Computed values

| crystal | symmetry | system | theory | remark | result | measured |
|---|---|---|---|---|---|---|
| orthorhombic Sn₃Pd₉Ca₂ | Cmcm | - | r2SCAN | - | electrons per atom (filled shells, Pd 4d) 9.4; band centre from the Fermi level (filled shells, Pd 4d) -2.92 eV; electrons per atom (filled shells, Sn 5s) 1.4; band centre from the Fermi level (filled shells, Sn 5s) -8.12 eV; electrons per atom (filled shells, Sn 5p) 2.8; band centre from the Fermi level (filled shells, Sn 5p) -3.62 eV | - |
| rhombohedral GaIn₃O₆ | R3̄ | In monovacancy (VIn), in the growth regime where the defect forms most readily | r2SCAN with HSE06 band edges | - | formation energy with Fermi level at valence band top (charge +1) 4.21 eV; formation energy with Fermi level at valence band top (charge 0) 5.56 eV; formation energy with Fermi level at valence band top (charge -2) 9.23 eV; formation energy with Fermi level at valence band top (charge -3) 11.32 eV | - |
| CdZn2BiSb | P-3m1 | -1.5% biaxial strain in the (0001) plane, other dimensions held | N12 | - | calculated band gap 0.00 eV | - |
| ZnTe (zinc telluride) | - | tellurium–zinc divacancy (VTe–VZn) | r2SCAN | v_Te can rearrange into a lower defect | binding energy (positive if they attract) (v_Te(+2) + v_Zn(-2) → v_Te–v_Zn(0)) 1.74 eV; binding energy (positive if they attract) (v_Te(0) + v_Zn(-2) → v_Te–v_Zn(-2)) 0.73 eV | - |
| triclinic C₄₀H₂₄N₂Ni₂O₁₀ | P1̄ | - | r2SCAN+rVV10 | - | elastic constant (C24) 1.4 GPa; elastic constant (C25) 0.7 GPa; elastic constant (C26) 2.6 GPa; elastic constant (C34) 9.5 GPa; elastic constant (C35) -18.7 GPa; elastic constant (C36) -4.4 GPa | - |
| triclinic TiGaIn₂Br₆ | P1̄ | - | r2SCAN+U+rVV10 | - | mean electron mass 2.60 m_e | - |
| rhombohedral TlBe₂BO₃F₂ | R32 | - | r2SCAN | - | volume 12.4 Å³/atom | volume 12.60 Å³/atom (293 K, diffraction) |
| tetragonal AlSr₂O₃F | P4/nmm | for T = 300 K | r2SCAN | - | median free path (heat carriers) 20 nm; median speed (heat carriers) 3.2 km/s; median lifetime (heat carriers) 6.5 ps | - |